First-principles data

According to HSE12s+SOC, orthorhombic BaCu4As2 (Cmmm, #65) (+1.2% biaxial strain in the (100) plane) has a computed bandgap energy of 0.00 eV. At the hybrid DFT (HSE06) level, orthorhombic SrRh2O4 (Pmmn, #59) shows a computed bandgap energy of 3.18 eV. At the hybrid DFT (HSE06) level, MgYHgTl (F-43m) shows a computed bandgap energy of 0.00 eV. At the HSE06+D3 level, rhombohedral Na3Sn2ClF6 (R-3c, #167) shows a computed bandgap energy of 4.12 eV. In the lab, Na3Sn2ClF6 (R-3c) shows a band gap of 3.88 eV (UV-vis-NIR diffuse reflectance). According to optB88-vdW, orthorhombic TiTaNbMo6 (Fmm2, #42) has a computed bandgap energy of 0.00 eV. At the hybrid DFT (HSE06) level, hexagonal NaRaSb (P-62m, #189) shows a computed bandgap energy of 1.23 eV. According to G0W0 with spin-orbit coupling, monoclinic PbTi2O6 (C2/m, #12) has a computed bandgap energy of 2.30 eV. According to hybrid DFT (HSE06), monoclinic TiVO4 (C2, #5) has a computed bandgap energy of 1.96 eV. At the r²SCAN+SOC level, tetragonal BaScP (P4/nmm, #129) shows a computed bandgap energy of 0.00 eV. At the DFT (r2SCAN) level, rhombohedral Y8Pt3Se4S (R-3m, #166) shows a computed bandgap energy of 0.00 eV. According to r²SCAN+rVV10, tetragonal Ba4BiP (P4/mmm, #123) has a computed bandgap energy of 0.00 eV. According to r²SCAN+rVV10, rhombohedral Nb3MoSe8 (R3m, #160) has a computed bandgap energy of 0.08 eV. According to hybrid DFT (HSE06), orthorhombic FeCo2Ir2ZnGa2 (Imma, #74) has a computed bandgap energy of 0.00 eV. At the hybrid DFT (HSE06) level, rhombohedral Na3Co(NO2)6 (R-3, #148) shows a computed bandgap energy of 4.21 eV. According to BEEF-vdW, 4H-Ag has a computed bandgap energy of 0.00 eV. In experiments on Ag (Fm-3m), the band gap is 0 eV (a metal, no gap). At the hybrid DFT (HSE06) level, orthorhombic B5N3PAs (Imm2, #44) shows a computed bandgap energy of 1.31 eV.